First-principles data

formula; case; experiment; theory; volume per atom [A^3/atom]
titanium nitride (TiN); under an applied pressure of 1.5 GPa; TiN (Fm-3m) at ambient pressure: volume = 9.49 Å³/atom (diffraction); RPBE; 9.7